Simulation summary

Crystal & Space group & System & Functional & Remark & Result & observed \\
\hline
RhCuZn2 & Fm-3m & - & DFT-r2SCAN & - & cell volume per atom 12.9 Å³/atom & - \\
cubic CsMnF3 & Pm-3m & - & DFT-HSE06 & - & maximum absolute local magnetic moment on Mn (atomic-sphere integration) 4.32 Bohr magnetons & ordered moment = 4.77 μB (for Mn, 10 K, neutron powder diffraction) \\
triclinic C$_{18}$H$_{18}$Cl$_2$N$_2$O$_2$ & P$\bar{1}$, no. 2 & (010) in-plane biaxial strain of -3%, no out-of-plane cell relaxation & B3PW91 & - & computed band gap 4.09 eV & - \\
tetragonal Ga$_2$BiSb & P$\bar{4}$m2, no. 115 & - & r2SCAN+rVV10 & - & computed band gap 0.00 eV & - \\
orthorhombic Ti$_7$Sn$_{16}$SiO$_{32}$ & I222, no. 23 & - & r2SCANh & - & heat of formation -2.17 eV/atom & - \\
rhombohedral Sr$_4$Zn$_2$Ga & R$\bar{3}$m, no. 166 & - & DFT-r2SCAN & - & modulus of rigidity 14.7 GPa; Young's modulus 36.1 GPa; Poisson ratio (ν) 0.23; ρ$_{calc}$ 3.88 g/cm3; bulk modulus under hydrostatic loading 22.2 GPa; A^U 0.05 & - \\
cubic Na$_2$LiGaF$_6$ & Fm$\bar{3}$m, no. 225 & - & DD-r2SCANH & - & computed E$_g$^dir 12.24 eV & - \\
rhombohedral Cu$_2$MgTe$_2$ & R$\bar{3}$m, no. 166 & (01$\bar{1}$2) face & r2SCAN+rVV10 & - & surface energy per unit area 0.53 J m-2 & - \\
D03 Mn$_3$Ga & - & - & DFT-r2SCAN & not the ground state & ρ$_{calc}$ 7.422 g/cm3; average nearest-neighbor distance 2.573 Å; unit-cell parameter a 5.943 Å; shortest interatomic distance involving Ga 2.573 Å & Mn3Ga (D0_3, Fm-3m): a = 5.91 Å (cubic, out-of-plane parameter, film on V (001)); Mn3Ga (tetragonal, I4/mmm): density = 7184 kg/m³ (300 K, from X-ray cell) \\
Al$_2$O$_3$ glass & - & Al-site Mg, averaged over sites, E$_F$ = E$_{VBM}$, μ_Mg from hcp Mg and μ_Al from fcc Al & DFT-r2SCAN & the same calculation in HSE06 failed its lab check; a learned potential made the glass & defect formation enthalpy in charge state 0 3.22 eV; defect formation enthalpy in charge state -1 3.45 eV & - \\
Nb3SiC & Cmcm & (150) surface & DFT-r2SCAN & - & work function 4.03 eV & - \\
monoclinic NiWO$_4$ (nickel tungstate) & P2/c, no. 13 & -1% (001) biaxial strain & DFT-HSE06 & not the ground state & net magnetic moment μ 0.33 μB per atom & - \\